DFT results

Task: estimate the G0W0@HSE06 with spin-orbit coupling result for In<sub>2</sub>Te<sub>2</sub>Se (space group R-3m).
Answer: signed inversion gap at the G0W0 level (negative when bands are inverted) 0.20 eV and energy margin of the class assignment at the G0W0 level 0.20 eV

Q: What does r2SCAN give for the Ca–N complex (CaGa–NO) in β-Ga<sub>2</sub>O<sub>3</sub> (space group C2/m)?
A: The pairing energy (Ca<sub>Ga</sub><sup>-</sup> + N<sub>O</sub><sup>4+</sup> → (Ca<sub>Ga</sub>-N<sub>O</sub>)<sup>3+</sup>, positive if bound) is 1.59 eV, the pairing energy (Ca<sub>Ga</sub><sup>-</sup> + N<sub>O</sub><sup>0</sup> → (Ca<sub>Ga</sub>-N<sub>O</sub>)<sup>-</sup>, positive if bound) is -0.52 eV and the pairing energy (Ca<sub>Ga</sub><sup>-</sup> + N<sub>O</sub><sup>-</sup> → (Ca<sub>Ga</sub>-N<sub>O</sub>)<sup>2-</sup>, positive if bound) is -0.96 eV.

Q: What does r2SCAN+D3(BJ) give for NbMo<sub>2</sub>Se<sub>4</sub>Te<sub>2</sub> (space group Cm)?
A: The cell volume per atom is 22.7 Å3/atom.

Q: What does PBEsol give for LaWO<sub>4</sub> (space group Cmmm)?
A: The frequency of the lowest Γ-point optical mode (negative values denote imaginary frequencies) is -68.08 cm^-1.

Q: What does r2SCAN give for Pa<sub>3</sub>Ru<sub>2</sub>RhGa<sub>3</sub> (space group P-62m)?
A: The reflection dip wavelength λ<sub>dip</sub> is 570 nm and the minimum reflectance of the dip is 50 %.

Task: estimate the MACE-MPA-0 (machine-learned potential) result for EuGe2-type BaSi<sub>2</sub> (remark: without LO-TO splitting).
Answer: ω<sub>max</sub>(Γ) 346 cm^-1
When BaSi2 (orthorhombic, Pnma) is measured, the highest zone-centre phonon is 486 cm⁻¹ (film, Raman microscopy).

Q: What does r2SCAN+U give for hematite (Fe<sub>2</sub>O<sub>3</sub>)?
A: The spacing between the uppermost valence band and the next one of like spin is 0.15 eV.

Q: What does a search for surface states (r2SCAN) give for Ti<sub>4</sub>Sb<sub>2</sub>O<sub>11</sub> (space group C2/c) (face: (0 0 1)) (remark: may differ on a face or cut of like energy)?
A: The calculated part of the energy gap E<sub>g</sub> taken up by surface states is 0.18 eV, the calculated band gap narrowing due to occupied surface states is 0.08 eV and the calculated extent of unoccupied surface states into the band gap is 0.10 eV.

Task: estimate the r2SCAN+rVV10 with HSE06 band edges result for Sr<sub>3</sub>Sn<sub>2</sub>O<sub>7</sub>(100)/ZnIn<sub>2</sub>Se<sub>4</sub>(001), fit 3.
Answer: valence band lineup (Sr<sub>3</sub>Sn<sub>2</sub>O<sub>7</sub> measured from ZnIn<sub>2</sub>Se<sub>4</sub>) -1.06 eV and conduction band lineup (Sr<sub>3</sub>Sn<sub>2</sub>O<sub>7</sub> measured from ZnIn<sub>2</sub>Se<sub>4</sub>) 1.25 eV

Task: estimate the r2SCAN with HSE06 band edges result for a native O interstitial (O<sub>i</sub>) in monoclinic ZrO<sub>2</sub> (in the growth environment that most promotes this defect).
Answer: E<sub>form</sub> at the VBM (q = +2) 0.75 eV, E<sub>form</sub> at the VBM (q = +1) 1.59 eV, E<sub>form</sub> at the VBM (q = -1) 5.28 eV and E<sub>form</sub> at the VBM (q = -2) 7.38 eV

Q: What does HSE06 give for NaAgMoO4 (space group Pnma)?
A: The optical dielectric constant is 3.36, the refractive index (RI) is 1.83, the Δn is 0.125, the below-bandgap Fresnel reflectance is 0.086 and the electronic contribution to the polarizability is 10.7 Å³ per formula unit.

Q: What does r2SCAN give for Na<sub>2</sub>AgYF<sub>6</sub> (space group P2<sub>1</sub>/c)?
A: The energy above the hull (EAH) is 87 meV atom⁻¹, the cohesive energy of the solid is 4.58 eV atom⁻¹ and the mass per unit volume is 3.93 g/cm3.

Q: What does r2SCAN+U give for K<sub>4</sub>NpPu<sub>3</sub>O<sub>8</sub> (space group R-3m)?
A: The Pu–O nearest-neighbor distance is 2.39 Å, the Np–O nearest-neighbor distance is 2.40 Å and the K–O nearest-neighbor distance is 2.83 Å.

Q: What does r2SCAN give for LaMn<sub>2</sub>PN (space group Cmcm)?
A: The per-atom electron population of the occupied La(5d) states is 1.9, the occupied La 5d band center relative to the Fermi level is -3.17 eV, the per-atom electron population of the occupied La(4f) states is 0.2, the occupied La 4f band center relative to the Fermi level is -2.29 eV, the per-atom electron population of the occupied Mn(3d) states is 5.6 and the occupied Mn 3d band center relative to the Fermi level is -2.88 eV.

Task: estimate the r2SCAN result for Ba<sub>2</sub>Pt<sub>6</sub>GaSb (space group C2/m).
Answer: Ba 5d PDOS at E<sub>F</sub> (states/eV/Ba atom) 0.15, Pt 5d PDOS at E<sub>F</sub> (states/eV/Pt atom) 0.24, Ga 4s PDOS at E<sub>F</sub> (states/eV/Ga atom) 0.019, Ga 4p PDOS at E<sub>F</sub> (states/eV/Ga atom) 0.26, Sb 5s PDOS at E<sub>F</sub> (states/eV/Sb atom) 0.040 and Sb 5p PDOS at E<sub>F</sub> (states/eV/Sb atom) 0.40

Q: What does r2SCAN give for Ti<sub>2</sub>TaGe<sub>2</sub> (space group P4/mbm)?
A: The shear modulus G is 97.8 GPa, the Young modulus is 245 GPa, the Poisson's ratio is 0.25, the mass per unit volume is 8.75 g/cm3, the K is 160 GPa and the universal anisotropy index A^U is 0.23.

Q: What does r2SCAN give for La<sub>4</sub>Ni<sub>2</sub>Sn<sub>5</sub> (space group C2/m) (remark: metallic, and in good metals electrons carry most of the heat)?
A: The B/G is 1.86, the longitudinal speed of sound is 3.99 km/s, the transverse elastic wave velocity v<sub>t</sub> is 2.23 km/s, the average sound velocity is 2.49 km/s, the Debye temp. is 249 K and the κ<sub>ph</sub>,min is 0.53 W/mK.

Task: estimate the r2SCAN result for Co<sub>2</sub>PtSn<sub>4</sub> (space group R-3m).
Answer: plasma frequency 3.66 eV, rms Fermi velocity ⟨v_F²⟩^(1/2) 4.28 ×10⁵ m/s, figure of merit ρ<sub>0λ</sub> 17.3 ×10⁻¹⁶ Ω m², lowest free-carrier plasma energy 2.03 eV, largest principal plasma frequency 4.25 eV and resistivity scaling figure of merit ρλ for the best axis 13.1 ×10⁻¹⁶ Ω m²

Q: What does r2SCAN give for ScCu<sub>5</sub>Al<sub>2</sub> (space group P4/mmm)?
A: The ε′(633 nm) is -5.9 and the imaginary part of the dielectric constant at a wavelength of 633 nm is 12.

Task: estimate the r2SCAN result for Hf<sub>3</sub>AlN (space group Cmcm) (at a temperature of 600 K).
Answer: median mean free path (MFP) of heat-conducting phonons 33 nm, median group velocity v<sub>g</sub> of the heat carriers 2.0 km/s and median relaxation time of heat-carrying phonons 19 ps

Q: What does r2SCAN give for YMn2Ga2 (space group I4/mmm, #139) (remark: not the ground state; without LO-TO splitting)?
A: The ω<sub>max</sub>(Γ) is 226 cm^-1.

Q: What does r2SCAN give for a statistically disordered mixed crystal of Ti<sub>3</sub>ScCo<sub>4</sub>Ge<sub>7</sub> (space group I4/mmm)?
A: The alloy formation energy relative to the end members is 3.1 meV atom⁻¹, the regular solution parameter Ω is 0.061 eV per shared site, the total spin moment per atom is 0.00 Bohr magnetons per atom, the mass per unit volume is 7.36 g/cm3 and the deviation from Vegard's law, (V − V<sub>Vegard</sub>)/V<sub>Vegard</sub> is -0.2 %.

Task: estimate the r2SCAN result for B2 LuAu (space group Pm-3m).
Answer: DOS at the Fermi level (SOC included) 0.46 per eV per atom

Q: What does PBEsol give for CdZnS2 (space group Pmc21) (remark: without LO-TO splitting)?
A: The ω<sub>max</sub>(Γ) is 324 cm^-1.